Computed values

Within r²SCAN+U+rVV10, TiAl2I4Br4 [#12] is found to have a volume of 35 Å³/atom.

Within r²SCAN+SOC, AuKSe [#63] is found to have a volume of 30 Å³/atom. When it is measured, the volume is 29.27 Å³/atom (diffraction).